At the r²SCAN level, Ti2Si2O7 (C2/m) (+2.25% [010] uniaxial strain) (remark: doubtful: it relaxed to a cell whose proportions differ from the given one's by over 8%) shows a magnetization M of 0.18 Bohr magnetons per atom.
According to r²SCAN, kosnarite (potassium zirconium phosphate) (300 K) has a phonon frequency below which 50% of the heat is carried for a grain size of 100 nm of 109 1/cm.
At the HSE06 + spin-orbit coupling level, conduction-band electrons in β-Sr2GeN2 shows a Seebeck coefficient S at T = 600 K and doping concentration 1e+18 cm⁻³ of -14 uV/K, a Seebeck coefficient S at T = 600 K and doping concentration 1e+19 cm⁻³ of -25 uV/K, a Seebeck coefficient S at T = 600 K and doping concentration 1e+20 cm⁻³ of -93 uV/K and a Seebeck coefficient S at T = 600 K and doping concentration 1e+21 cm⁻³ of -43 uV/K.
According to HSE06 + spin-orbit coupling, BiInSe2 (C2/m) has an intrinsic Seebeck coefficient at room temperature of 21 uV/K, an intrinsic Seebeck coefficient at 600 K of 29 uV/K and an intrinsic Seebeck coefficient at 900 K of 27 uV/K.
According to r²SCAN+rVV10, a-In0.55Ge0.21Sn0.14W0.1O1.82 (remark: a learned potential made the glass) has a mass density (ρ) of 6.23 g/cm3.
According to GGA-PBEsol, TiW3 (Immm) has an average DOS within approximately ±0.2 eV of the Fermi level of 0.722 states/eV per atom and a Fermi velocity averaged over the Fermi surface of 4.600 10⁵ m/s.
At the r²SCAN level, Pd4In3Ga4 (Immm) shows a nearest-neighbour bond length d(Pd–Ga) of 2.57 angstrom and a nearest-neighbour bond length d(Pd–In) of 2.73 angstrom.
According to HSE, C5H10N7NaO2 (P-1) has a calculated E_g^dir of 6.42 eV and a calculated band gap with SOC of 6.36 eV.
According to r²SCAN, Ca3EuPt2Si6 (P6/mmm) has a magnetization M of 0.00 Bohr magnetons per atom.
According to r²SCAN, Li2P2S6 (C2/m) has an E_above_hull of 16 meV/atom, an atomisation energy per atom of 3.44 eV per atom and a calculated density of 2.10 g/cm3.
At the r²SCAN level, Zn2Sc2O5 (R3m) (300 K) shows a median free path ℓ of the phonons that carry heat of 32 nm, a κ-weighted median phonon speed of 3.2 km/s and a median lifetime of heat-carrying phonons of 11 ps.
At the r²SCAN+rVV10 with dielectric-dependent hybrid r²SCAN band edges level, I-42d CuInSe2(101)/I-42d CdGeAs2(101), coincidence cell 2 (remark: this method missed its lab check) shows a VBO (CuInSe2 relative to CdGeAs2) of -0.58 eV and a CBO (CuInSe2 relative to CdGeAs2) of -0.26 eV.
According to r²SCAN with HSE06 band edges, antisite Zn on the Ge sublattice (Zn_Ge) in stannite copper zinc germanium sulfide (at the chemical potential limit most favorable to the defect) (remark: further charges may be stable) has a formation energy with the Fermi level at midgap of 1.09 eV.
According to a hybrid's calculation of manganese's light (HSE06 ΔSCF on r²SCAN+U's structure, scaled to measurement), Mg2SnS4 (P4122) has a Mn²⁺ emission energy of 2.09 eV.
At the HSE level, a Zn atom occupying a Si site (Zn_Si) in a-O-Hf-Si-N (18.2 at.% Hf, 18.2 at.% Si and 18.2 at.% N, balance O) (remark: this method missed its lab check in oxides; a learned potential made the glass) shows a site-to-site standard deviation of the vertical transition level (-1 → -2) relative to the valence band maximum of 0.50 eV.
At the r²SCAN level, SrYAuSi3 (Fmmm) shows an unscreened free-carrier plasma energy ħω_p of 3.19 eV, a lowest principal unscreened plasma frequency of 2.77 eV, a first (lowest) plasmon energy of 14.41 eV, an absorptance averaged over the solar spectrum in the opaque limit of 53 %, a VLT (10 nm film) of 24 % and a hyperbolic bandwidth of 0.00 eV.